DFT-r2SCAN predicts that Mg3Zn2Ga4 in C2/m has an elastic stiffness constant C44 of 22.7 GPa, an elastic stiffness constant C55 of 23.8 GPa, an elastic stiffness constant C66 of 21.9 GPa, an elastic stiffness constant C15 of -15.7 GPa, an elastic stiffness constant C25 of -8.2 GPa and an elastic stiffness constant C35 of -0.9 GPa.

r2SCAN+rVV10 gives Ba2MnSe3 in Pnma, no. 62 (at 300 K) a median mean free path of heat-carrying phonons of 22 nm, a median phonon group velocity (heat-carrying modes) of 1.7 km/s and a median relaxation time of heat-carrying phonons of 13 ps.

r2SCAN+rVV10 gives Pr(0001) on a BP(111)B substrate a shortest interatomic distance across the interface of 2.95 Å and an interface dipole of -1.59 eV.

DFT-PBEsol predicts that AgAlSe2O8 in C2/m, no. 12 (remark: without LO-TO splitting) has a top zone-centre optical mode of 919 cm-1.

EAM (force field) predicts that FePtPdNi in I-4m2, no. 119 has a bulk modulus B of 196 GPa.

r2SCAN+rVV10 gives KSr2YI8 in P2/m, no. 10 an electric field gradient (EFG) V_zz at potassium nuclei of -0.93 ×10²¹ V/m², a K quadrupolar asymmetry parameter η_Q of 0.96, a magnitude of C_Q(K) of 1.36 MHz, a highest nuclear quadrupole resonance frequency of potassium of 0.777 MHz, an electric field gradient (EFG) V_zz at strontium nuclei of -1.26 ×10²¹ V/m² and a Sr quadrupolar asymmetry parameter η_Q of 0.91.

DFT-r2SCAN gives Ca3OsN3 in P6_3/m, no. 176 a PDOS(E_F) of calcium 3d orbitals per eV per atom of Ca of 0.20, a PDOS(E_F) of osmium 5d orbitals per eV per atom of Os of 0.61 and a PDOS(E_F) of nitrogen 2p orbitals per eV per atom of N of 0.13.

DFT-PBEsol predicts that germania (GeO2) in Pna2_1, no. 33 (remark: without LO-TO splitting) has a top zone-centre optical mode of 910 cm-1. As measured, GeO2 (rutile-type, P42/mnm) has a highest zone-centre phonon of 873 cm⁻¹ (300 K, micro-Raman spectroscopy).

DFT-r2SCAN gives Ga22O5Se23 in Cm, no. 8 a theoretical density of 4.70 g/cm3, a formation energy ΔE_cp relative to the most competing phases of 60 meV/atom and a cohesive energy of 3.57 eV/atom.

DFT-r2SCAN gives the (001) SrCaN2 surface in C2/m, no. 12 (top layer Ca, then N) an E_CBM − E_SS (lowest unoccupied surface state) of 0.13 eV and a mean in-plane tensile surface stress of 0.6 N/m.

DFT-r2SCAN gives Fe3Ni2 in Immm, no. 71 an average Bader volume per Fe atom of 11.1 Å³ and an average Bader volume per Ni atom of 11.9 Å³.

DFT-r2SCAN gives SrCo2P4 in I4/mmm, no. 139 a free-carrier plasma energy without interband screening of 4.05 eV, a minimum unscreened ħω_p over polarizations of 3.76 eV, a lowest plasmon energy of 16.10 eV, a fraction of incident sunlight absorbed by an opaque specimen of 52 %, a visible light transmission (VLT) through a 10 nm film of 32 % and a width of the hyperbolic region of 0.00 eV.

rSCAN predicts that O_N in CaSnN2 in I-42d, no. 122 (1 in 16) (remark: doubtful: it includes the strain energy of another functional's geometry) has an energy of substitution of -2.04 eV.

a hybrid's calculation of manganese's light (HSE06 ΔSCF on r2SCAN+U's structure, scaled to measurement) gives Ca2HfO4 in Pbam, no. 55 a Mn²⁺ photoluminescence (PL) energy of 1.599 eV.

HSE06+SOC predicts that hole-type charge carriers in strontium disulfide (SrS2) in I4/mcm, no. 140 has a Seebeck coefficient (1e+18 cm⁻³ doping, 300 K) of 443 μV/K, a Seebeck coefficient (1e+19 cm⁻³ doping, 300 K) of 250 μV/K, a Seebeck coefficient (1e+20 cm⁻³ doping, 300 K) of 93 μV/K and a Seebeck coefficient (1e+21 cm⁻³ doping, 300 K) of 30 μV/K.

DFT-r2SCAN predicts that CaPtTeO6 in P312, no. 149 has an electric field gradient (EFG) V_zz at calcium nuclei of -1.66 ×10²¹ V/m², a Ca quadrupolar asymmetry parameter η_Q of 0.00, a magnitude of C_Q(Ca) of 1.64 MHz, a highest nuclear quadrupole resonance frequency of calcium of 0.351 MHz, an electric field gradient (EFG) V_zz at tellurium nuclei of 7.29 ×10²¹ V/m² and a Te quadrupolar asymmetry parameter η_Q of 0.00.

DFT-r2SCAN gives ScRu2In in Cm, no. 8 a formation enthalpy of -0.30 eV/atom.

DFT-HSE06 gives K4SiGeAs4 in I222, no. 23 a formation enthalpy of -0.50 eV/atom.

DFT-r2SCAN gives the (010) Ti3GaC surface in Cmcm, no. 63 (top layer a half layer of Ga, then 2 Ti) an E_vac − E_F of 4.13 eV.

DFT-r2SCAN predicts that ErAu3Al7 in R-3c, no. 167 has a percentage change in lattice constant a for a volume change of 1% of 0.37 and a Δc/c_0 in percent at a ΔV/V_0 of 1% of 0.25.

DFT-r2SCAN predicts that delta-yttrium(III) sulfide in P2_1/m, no. 11 has a 1D u_rms(Y) at 298 K of 0.088 Å and a 1D u_rms(S) at 298 K of 0.090 Å.

PBEsol+DMFT at 600 K with a fixed double counting, paramagnetic gives Co3ZnGa2 in P6/mmm, no. 191 a paramagnetic DMFT band gap of 0.0 eV, a DMFT mass enhancement of 1.94, an electronic specific heat coefficient γ per formula unit from dynamical mean-field theory of 57.5 mJ/(mol K²), a largest DMFT instantaneous local moment m_inst along the spin quantisation axis of 1.48 Bohr magnetons and a largest screened local moment along one axis from paramagnetic DMFT of 0.60 Bohr magnetons.

r2SCAN+rVV10 predicts that B13C2(0001) on an InGaN2(010) [wurtzite (10-10)] substrate (remark: this method failed a lab check: work of separation) has a W_sep of 3.44 J/m2.

DFT-r2SCAN predicts that Au2InBi in R-3m has a L* value of 91, an a* coordinate in CIELAB color space of 3, a b* value of 1 and a CIELAB chroma C* of 3.

DFT-HSE06 gives ZnCo3Al2 in P4/mmm, no. 123 (remark: doubtful: it includes the strain energy of another functional's geometry) a formation enthalpy of -0.22 eV/atom.

DFT-r2SCAN gives Ca14Si19 in R-3c an average volume per atom of 22.4 Å^3/atom.

r2SCAN+D3(BJ)-ATM predicts that the (11-20) surface of TiMo3Ga2C2 in P3m1 (4.5 Å film) (remark: doubtful: it includes the strain energy of another functional's geometry) has a surface energy per unit area of 2.63 J/m2.

r2SCAN+rVV10 gives Hf2Se3S3 in Pm a hole effective mass along the b axis of 0.19 m0, a valence-band hole effective mass at an angle of 13° to a of 2.1 m0 and a hole effective mass at 13 degrees from the direction perpendicular to the ab plane of 5.1 m0.

DFT-r2SCAN predicts that SrZrSiO5 in C2/c, no. 15 has an electron DOS effective mass of 1.4 m0, an effective DOS N_c (T = 300 K) of 4.2e+19 cm^-3, a CB1–CB2 separation of 0.33 eV, a hole eff. mass of 1.5 m0, a hole density-of-states effective mass of 8.6 m0 and a valence band effective density of states N_v at 300 K of 6.4e+20 cm^-3.

DFT-r2SCAN predicts that HfV3C2As2 in P3m1, no. 156 has a PDOS(E_F) of hafnium 5d orbitals per eV per atom of Hf of 0.18, a PDOS(E_F) of vanadium 3d orbitals per eV per atom of V of 0.63, a PDOS(E_F) of carbon 2p orbitals per eV per atom of C of 0.054, a PDOS(E_F) of arsenic 4s orbitals per eV per atom of As of 0.012 and a PDOS(E_F) of arsenic 4p orbitals per eV per atom of As of 0.086.

DFT-r2SCAN predicts that LaDy3S6 in P2_1/m, no. 11 (at 300 K) has a cutoff frequency for 50% of the phonon heat transport of 43 cm-1 and a cutoff frequency for 90% of the phonon heat transport of 101 cm-1.

DFT-r2SCAN predicts that PaPt2Zn in R-3m has a real part of the dielectric function at 633 nm of 1.6 and an absorptive part ε_2 of the complex permittivity for 633 nm light of 23.